Computed values

Ba5SeS4 in Immm, negative charge carriers (e⁻) / r2SCAN with spin–orbit coupling / maximum power factor divided by relaxation time at 300 K: 9.8 ×10¹⁰ W/(m K² s) / maximum power factor divided by relaxation time at 600 K: 29 ×10¹⁰ W/(m K² s) / maximum power factor divided by relaxation time at 900 K: 52 ×10¹⁰ W/(m K² s)
K3LiSiO4 in P21/c / r2SCAN shifted to the HSE06 gap / direct-transition absorption onset at α = 1 × 10⁴ cm⁻¹: 6.36 eV / calculated absorption onset relative to the band gap: 0.83 eV / direct-transition absorption onset at α = 10 × 10⁴ cm⁻¹: 6.96 eV / absorption coefficient at 589 nm from direct transitions: 0.00 per μm / theoretical maximum power conversion efficiency of a 0.5 μm thick solar cell from direct absorption: 0.0 %
I4/mmm TiH2(101) on Pnma Ba3GeO(010) / r2SCAN+rVV10 / shortest interatomic distance across the interface: 1.84 Å / interface dipole: 2.45 eV
alpha-Sb2Te3, Sn substitutional on Sb / HSE06 / (0/-) charge transition level above the VBM: 0.00 eV / (0/-) charge transition level below the CBM: 0.45 eV
trirutile-type MgBi2O6, biaxial ε∥ = -0.5%, (001) plane / HSE06 / calculated E_gap: 1.2 eV; vs measured: MgBi2O6 (P42/mnm): band gap 1.8 eV (approximate, n-type conducting)
NaPdHg in Imma / r²SCAN / ρ × λ (worst axis): 19.6 ×10⁻¹⁶ Ω m²
Mg2NiAg in Fm-3m / WC / electronic density of states near the Fermi level (within about 0.2 eV): 0.432 states/eV per atom / mean Fermi velocity ⟨vF⟩: 7.877 10⁵ m/s
ZrMo2O8 in C2/m, +0.8% uniaxial strain along [001] / r2SCAN+D3(BJ) / directionally averaged hole effective mass (harmonic mean): 2.261 m_0 / ΔE vs. the undeformed cell: -0.036 meV per atom / longitudinal stress in uniaxial tension (+) or compression (−): 0.136 GPa
Zr4Cu3 in I4/mmm / r²SCAN / spectral reflectance R(λ) at 450 nm: 58 % / spectral reflectance R(λ) at 550 nm: 60 % / spectral reflectance R(λ) at 633 nm: 56 % / spectral reflectance R(λ) at 650 nm: 55 %
crednerite CuMnO2 / vdW-DF3-opt2 / volume: 11 Å³/atom; vs measured: volume 11.38 Å³/atom (diffraction)
Nd2O2S in P-3m1, T/K = 300 / r²SCAN / single-grain lattice thermal conductivity κl (a axis, 100 nm grain): 9.0 W/(m·K) / phonon thermal conductivity in the b direction inside one 100 nm grain: 9.0 W/(m·K) / κL along c in a single 100 nm grain: 4.7 W/(m·K)
PrMo2Si2C in P4/mmm / phonons alone in PBEsol, at 300 K / electron mean free path at 300 K: 4.2 nm
K2Y(CO3)(PO4) in P21/m / r²SCAN / electron effective mass for density of states calculations: 0.61 m_0 / effective density of states at the conduction band edge at 300 K: 1.2e+19 cm⁻³ / energy difference between the first and second conduction bands: 0.92 eV / density of states effective mass of holes: 20 m_0 / VB effective density of states at 300 K: 2.3e+21 cm⁻³ / energy offset between the first and second valence bands: 0.00 eV
CuPtWO6 in Pc / r2SCAN+U / O 2p PDOS per atom integrated over occupied states: 4.9 / centre of gravity of the occupied O 2p states with respect to the top of the valence band: -3.83 eV
Cu(111) on IrO2(101) (rutile structure) / r2SCAN+rVV10 / work of separation (WoS): 2.39 J m-2 / min(W_sep, 2γ_metal): 2.39 J m-2 / contact angle: 73 degrees / interface spacing: 1.56 Å
PbFCl-type BaHBr, p-type transport / HSE06 with spin–orbit coupling / Seebeck coefficient at 300 K and a carrier concentration of 1e+18 cm⁻³: 514 μV K⁻¹ / Seebeck coefficient at 300 K and a carrier concentration of 1e+19 cm⁻³: 318 μV K⁻¹ / Seebeck coefficient at 300 K and a carrier concentration of 1e+20 cm⁻³: 142 μV K⁻¹ / Seebeck coefficient at 300 K and a carrier concentration of 1e+21 cm⁻³: 45 μV K⁻¹